Computed values

According to HSE12, Cu3Al [I4/mmm] (remark: without LO-TO splitting) has an ω_max(Γ) of 277 cm^-1.
At the r2SCAN+U level, Cu(BF4)F [C2/c] shows an E_hull of 0.0 meV atom⁻¹ and a crystal density of 3.31 g/cm3.
At the DFT-r2SCAN level, NbSnBi [Fddd] (remark: metallic, and in good metals electrons carry most of the heat) shows a K/μ of 1.57, a longitudinal speed of sound of 4.34 km s⁻¹, a speed of sound (transverse waves) of 2.55 km s⁻¹, an average speed of sound of 2.83 km s⁻¹, a Debye temperature T_D of 294 K and a theoretical minimum κ_L of 0.64 W/(m K).
According to DFT-r2SCAN, BaTi4(PO4)6 [R-3] has an energy separation ΔE to the next valence band of 0.00 eV.
According to r2SCAN+rVV10, Pm-3m RuAl(110) on Ia-3d Y3Al5O12(110) has a closest atomic contact across the interface of 1.91 Å.
At the DFT-r2SCAN level, ScZr2Ag [P4mm] shows an elastic constant C11 of 149 GPa, an elastic constant C12 of 36.8 GPa, an elastic constant C13 of 74.3 GPa, an elastic constant C33 of 116 GPa, an elastic constant C44 of 58.5 GPa and an elastic constant C66 of 26.9 GPa.
At the DFT-PBEsol level, TlCrF6 [R-3] (+0.75% biaxial strain in the (0001) plane) shows a volume of 14 Å³/atom.
According to DFT-r2SCAN, Y2MgPt4Zn3 [P-4m2] has a 4d orbital population per Y atom (occupied states) of 2.1, an E_F-referenced center of mass of the occupied Y 4d partial DOS of -2.87 eV, a 5d orbital population per Pt atom (occupied states) of 9.2, an E_F-referenced center of mass of the occupied Pt 5d partial DOS of -3.40 eV, a 3d orbital population per Zn atom (occupied states) of 10 and an E_F-referenced center of mass of the occupied Zn 3d partial DOS of -7.38 eV.
Measurements on LiAlSi (F-43m) find a volume of 17.38 Å³/atom (diffraction). At the DFT-r2SCAN level, half-Heusler LiAlSi shows a volume of 17 Å³/atom.
At the DFT-r2SCAN level, Y2MnGa6 [Fm-3m] shows a bulk modulus of 83 GPa.
At the DFT-PBEsol level, Cr3B4 [Immm] shows a magnetic moment per atom of 0.0 μB per atom.
At the r2SCAN+rVV10 level, TiSi2(111) [Fddd] grown on ZnSb2O6(100) (remark: this method failed a lab check: work of separation) shows an ideal work of separation of 2.50 J m-2.
According to DFT-r2SCAN, HfSn(BO3)2 [R-3] has an enthalpy of formation of -2.6 eV atom⁻¹.
At the DFT-r2SCAN level, YMnRuSi2 [I-4m2] shows a magnetic moment per atom of 0.6 μB per atom.
According to DFT-r2SCAN, MgCd2HgS4 [I-42m] (+1% biaxial strain in the (001) plane, other dimensions held) has a wavenumber of the lowest-lying optical phonon at the Brillouin zone centre (negative if imaginary) of 43.58 cm^-1, a one-third of the trace of the high-frequency dielectric tensor of 5.517 and a mean long-wavelength refractive index of 2.349.
According to DFT-r2SCAN, MnInAlS4 [Imma] has a largest local spin moment inside an integration sphere of 4.34 μB and an energy change from the most favourable altermagnetic order to the most favourable competing order of -8.6 meV per magnetic atom.
At the r2SCAN+rVV10 level, Hg2ZnSe2S [Cmc21] shows a crystal density of 7.16 g/cm3, a decomposition energy ΔE_d (compound minus competing phases) of 57 meV atom⁻¹ and a cohesive energy per atom of 2.38 eV atom⁻¹.
At the DFT-HSE06 level, Ba2IrScO6 [P4/mmm] (P4/mmm order with 67% unlike pairs) shows a magnetic moment per atom of 0.2 μB per atom.
At the DFT-r2SCAN level, a (001) film of LaZn2In (about 8 Å thick (on the ordered crystal's own axes), with Sn for the outermost In) shows a work function Φ of 3.2 eV.
According to DFT-HSE06, TaSe2 [P-1] has a theoretical monolayer bandgap E_g of 0.57 eV.
At the r2SCAN+U level, Cs2Zn3NpF12 [R-3m] shows a V_zz(Cs) of 0.34 ×10²¹ V/m², a η of the EFG at Cs of 0.00, a Cs quadrupolar coupling magnitude of 0.028 MHz, a highest zero-field quadrupole resonance frequency of the Cs nuclei of 0.006 MHz, a V_zz(Zn) of 7.41 ×10²¹ V/m² and a η of the EFG at Zn of 0.21.
According to PET-OMAD-S (machine-learned potential), Ca2Ti2SnSiO10 [C2] (+2.25% biaxial strain in the (010) plane, other dimensions held) (remark: without LO-TO splitting) has an ω_max(Γ) of 876 cm^-1.
According to PBE+D3, A15 Cr3Ir has a spin contribution to the Cr magnetic moment of 0.85 μB.
At the optPBE-vdW level, Lu2ZnGe2 [Immm] shows a volume of 20 Å³/atom.